First-principles data

1. NaCrOF2 [Pnma]: DFT (r2SCAN) E_f -2.67 eV/atom
2. Li3Ru6Zn2P6 [I4mm]: DFT (r2SCAN) net magnetic moment μ 0.00 μ_B/atom
3. CrB-type NbB, uniaxial [010] strain of +1%: DFT (PBEsol) V/N 11.3 Å^3/atom; vs experiment: unstrained NbB (Cmcm): volume 11.39 Å³/atom (diffraction)
4. Hf2Fe3Ge [P63/mmc]: DFT (r2SCAN) maximum atomic magnetic moment μ_max 2.18 Bohr magnetons, Js 0.61 T, absolute value of the spin polarization at EF 25 %, FM stabilisation energy against the most favourable competing order 7 meV per magnetic atom
5. CoSeO4·H2O [C2/c]: r²SCAN+U net magnetic moment μ 0.00 μ_B/atom
6. NaBiW2O8 [I-4], pair: Bi Na: a learned potential ΔE of the lowest-energy other atomic arrangement vs. the reference crystal by machine-learning force field (minimal cells, or any cell if clearly more stable than the reference, MLFF-relaxed and not DFT-relaxed) -1 meV/atom
7. ScAuGe [P63mc]: DFT (PBE) calculated band gap 0.00 eV
8. KNa2Tl [Fm-3m]: DFT (r2SCAN) V/N 34.2 Å^3/atom
9. chromium(III) impurity in Rb2NaScF6 at a pressure of 3 gigapascals: embedded-cluster CASCI(3,5) on r²SCAN orbitals position of the ²E level 1.968 eV, ⁴T_2 vertical excitation energy 1.754 eV, emission energy 1.409 eV
10. wurtzite GaP [P63mc]: DFT (PBE) calculated min. direct gap 1.286 eV; vs experiment: GaP (P63mc): band gap 2.19 eV (nanostructure, film, 10 K, photoluminescence excitation)
11. ordered Sc0.6Al0.4N [R-3m], +2% (11-20) biaxial strain: DFT (PBE) lattice parameter c 38.42 angstrom, density 4.042 g/cc, mean distance to the closest neighbouring atom 2.175 angstrom, shortest Sc–neighbor distance in the first coordination shell 2.236 angstrom, first-shell Sc bond distance (max.) 2.253 angstrom, out-of-plane strain normal to (11-20) -0.888 %
12. Na3CrP2 [Ibam]: r²SCAN+rVV10 maximum atomic magnetic moment μ_max 2.81 Bohr magnetons, Js 0.27 T, absolute value of the spin polarization at EF 100 %, FM stabilisation energy against the most favourable competing order 7.8 meV per magnetic atom